r2SCAN with spin–orbit coupling predicts that holes in the valence band of Hg1 S2 Zn1 in I-42d, no. 122 (remark: The undoped crystal's own electrons and holes change the coefficient by 10 μV/K or more up to 10¹⁸ per cm³ at 900 K, and the second set's often at heavier doping and lower temperature too. Those values hang on the gap, and on giving electrons and holes the same relaxation time. r2SCAN usually makes a gap too narrow. HSE06 gives these bands a gap of 1.62 eV) has a thermoelectric power (TEP) at 300 K with doping of 1e+18 per cubic centimetre of 544 μV/K, a thermoelectric power (TEP) at 300 K with doping of 1e+19 per cubic centimetre of 351 μV/K, a thermoelectric power (TEP) at 300 K with doping of 1e+20 per cubic centimetre of 185 μV/K and a thermoelectric power (TEP) at 300 K with doping of 1e+21 per cubic centimetre of 62 μV/K. DFT-HSE06 predicts that Cl8 In1 Sn2 V1 in P-1, no. 2 has a calculated lowest direct bandgap of 2.24 eV and a calculated band gap with SOC of 2.18 eV. SCAN gives Al3VO6 in R3 a calculated density of 4.27 g/cm3. When ScN (Fm-3m) is measured, the volume is 11.39 Å³/atom (diffraction). DFT-r2SCAN predicts that ScN in Immm (no spin) has a volume per atom of 12.2 Å^3/atom. DFT-r2SCAN predicts that Si on Zr's site next to Si on Zr's site in monoclinic ZrO2 in P21/c (remark: a level of Si_Zr–Si_Zr may be missing) has a (+/0) thermodynamic transition level above the valence band edge of 0.32 eV. r2SCAN+U gives CsLuNiO3 in Cmcm a number of 5p electrons per cesium atom in filled states of 5.9, a Cs 5p-band center vs. VBM (occupied states) of -8.06 eV, a number of 5d electrons per lutetium atom in filled states of 1.3, a Lu 5d-band center vs. VBM (occupied states) of -3.07 eV, a number of 4f electrons per lutetium atom in filled states of 14 and a Lu 4f-band center vs. VBM (occupied states) of -2.19 eV. Measurements on MnUO4 (Imma) find a density of 7.54 g/cm³ (X-ray density). r2SCAN+U gives MnUO4 in Imma an E above hull of 17 meV atom⁻¹ and a calculated density of 7.57 g/cm3. r2SCAN+rVV10 shifted to the HSE06 gap gives Pu1 Se4 Tl5 in C2/m, no. 12 a long-wavelength index of refraction of 3.18, an optical permittivity ε_opt of 10.1, an index of refraction at 589 nm of 3.81, a Δn (long-wavelength limit) of 0.181, a birefringence at a wavelength of 589 nm of 0.389 and a photon energy at which the direct absorption coefficient reaches 1 μm⁻¹ of 1.08 eV. DFT-r2SCAN gives H6 K5 Na1 in C2/m, no. 12 a volume per atom of 21.1 Å^3/atom. r2SCAN+rVV10 gives C9H15N9OZn in Cc a number of 2p electrons per nitrogen atom in filled states of 3.3, a N 2p-band center vs. VBM (occupied states) of -4.09 eV, a number of 1s electrons per hydrogen atom in filled states of 0.7 and a H 1s-band center vs. VBM (occupied states) of -4.58 eV. DFT-r2SCAN gives Ca2 Ga4 Ir3 Pt1 in P-4m2, no. 115 a shortest Ir–Ga bond length of 2.45 Å, a shortest Pt–Ga bond length of 2.50 Å and a shortest Ca–Ga bond length of 3.20 Å. Experiment gives Ba1 O3 Sn1 (cubic perovskite, Pm-3m) a highest zone-centre phonon of 723 cm⁻¹ (single crystal, LO3 mode, flux-grown, far-IR spectroscopy). PET-OMAD-S (machine-learned potential) predicts that Ba1 O3 Sn1 in Cmcm, no. 63 (remark: without LO-TO splitting) has a top zone-centre optical mode of 612 1/cm. DFT-HSE06 predicts that S6 Ti3 Zr1 in P-31c, no. 163 has a calculated lowest direct bandgap of 0.17 eV. DFT-r2SCAN predicts that P1 Se1 V1 in Immm, no. 71 (+1.5% equibiaxial strain in (001)) has a magnetic moment per atom of 0.27 μB/atom. r2SCAN+U gives MnZrO3 in R-3 a bulk modulus K of 156 GPa. r2SCAN+U gives MgCoRuO6 in P-31c a max. NQR freq. (O) of 0.394 MHz. r2SCAN+SOC predicts that Co1 Rh1 Ti4 in P4/mmm, no. 123 has a calculated energy band gap of 0.00 eV. r2SCAN+rVV10 gives B1 Cl1 H5 N1 in Cmc21, no. 36 a hole effective mass along the c axis of 1.4 m_e, a mh* (∥ a) of 1.4 m_e and a hole effective mass along the b axis of 16 m_e. DFT-r2SCAN predicts that Mg4NiCu in P4/mcc has a bulk modulus K of 63 GPa. r2SCAN+rVV10 predicts that Cl8 Ga2 Mg3 in C2/m, no. 12 has an average electron effective mass of 2.00 m_e. r2SCAN+U predicts that Ag2 F4 Ni1 in Pbam, no. 55 (at T = 300 K) has an a-axis lattice thermal conductivity of a single 100 nm grain of 1.1 W/m-K, a lattice thermal conductivity κL of an individual 100 nm crystallite along the b axis of 0.75 W/m-K and an intragrain lattice thermal conductivity along c for a grain size of 100 nm of 1.9 W/m-K. DFT-r2SCAN predicts that Ni1 P2 Zr2 in P63/mmc, no. 194 has a Drude plasma frequency of 2.36 eV, a vF,rms of 4.78 ×10⁵ m/s, a ρλ of 46.3 ×10⁻¹⁶ Ω m², a minimum plasma energy ħω_p of 2.23 eV, a Drude plasma energy (maximum over directions) of 2.43 eV and a ρλ along the most favorable axis of 42.9 ×10⁻¹⁶ Ω m². DFT-r2SCAN predicts that Al6 La1 in P4/nbm, no. 125 has a minimum Al–Al interatomic distance of 2.58 Å and a shortest La–Al bond length of 3.24 Å. DFT-HSE06 gives Be2 F8 K2 Sr1 in R-3m, no. 166 a calculated minimum direct energy gap of 9.567 eV. r2SCAN+rVV10 gives a WP2(111)/Ta2Se3(10-1) stack, lattice match 2 a work of separation per unit area of 0.815 J/m^2, a shortest nearest-neighbor distance across the interface of 2.46 Å and a ΔΦ (film relative to the substrate) of 0.0450 eV. DFT-r2SCAN gives Co4 Mn3 Pd1 in Amm2, no. 38 a ΔHf of -0.15 eV atom⁻¹. MS-PBEl gives SrLaAg2Sn2 in P-3m1 a DOS near EF (about ±0.2 eV) of 0.461 states/eV per atom. r2SCAN+rVV10 predicts that C16H14Ag2CuN6 in C2/c, no. 15 has an EFG Vzz (Cu) of 19.7 ×10²¹ V/m², a (Vxx − Vyy)/Vzz at the Cu site of 0.26, a Cu quadrupolar coupling magnitude of 105 MHz and a max. NQR freq. (Cu) of 52.9 MHz. rev-vdW-DF2 gives Hf3WSe5Te3 in P3m1 (remark: doubtful: it includes the strain energy of another functional's geometry) a ΔHf of -0.89 eV atom⁻¹. DFT-HSE06 gives FeAlH6 in R-3 (remark: doubtful) a calculated energy band gap of 2.36 eV. DFT-r2SCAN gives As1 S5 Y6 in C2/m, no. 12 an ε2^inter(0.5 eV) of 15, an ε2^inter(0.75 eV) of 4.0, an ε2^inter(1 eV) of 1.9, an ε2^inter(1.25 eV) of 1.3, an ε2^inter(1.5 eV) of 1.1 and an ε2^inter(2 eV) of 0.95. PET-OMat-S (machine-learned potential) predicts that Ba2 Ca1 S4 Sr1 in Cmmm, no. 65 has a ΔHf of -2.04 eV atom⁻¹.